Computed values

Task: estimate the DFT (r2SCAN) result for Ti<sub>2</sub>AlRuN<sub>4</sub> in P-6m2, No. 187.
Answer: V/N 9.6 Å^3/atom

Q: What does DFT (r2SCAN) give for Ti5Co3 in P4/mmm (at 9 GPa)?
A: The V/N is 13.4 Å^3/atom.

Task: estimate the DFT (PBEsol) result for BaAl<sub>2</sub>Si<sub>2</sub> in I4/mmm, No. 139.
Answer: V/N 21.3 Å^3/atom
Experimentally, BaAl2Si2 (Pnma) has a volume of 23.12 Å³/atom (10 K, diffraction).

Task: estimate the DFT (PBEsol) result for ScGaAl<sub>2</sub>N<sub>4</sub> in Cm, No. 8 (-3% [001] uniaxial strain).
Answer: V/N 11.5 Å^3/atom

Q: What does MS-B86bl give for TiAl<sub>2</sub> in Cmmm, No. 65 ((100) biaxial strain, ε = -2%)?
A: The V/N is 15.5 Å^3/atom.
In experiments on unstrained TiAl2 (Cmmm), the volume is 16.09 Å³/atom (diffraction).

Q: What does DFT (PBEsol) give for D022-type trinickel aluminide?
A: The V/N is 10.9 Å^3/atom.

Task: estimate the DFT (r2SCAN) result for Au<sub>13</sub>Ge<sub>2</sub> in P-1, No. 2.
Answer: V/N 18.2 Å^3/atom

Task: estimate the PET-MAD-S 1.6 (machine-learned potential) result for MgAg2SiSe4 in I-42m (+1.5% uniaxial strain along [001]).
Answer: V/N 25.2 Å^3/atom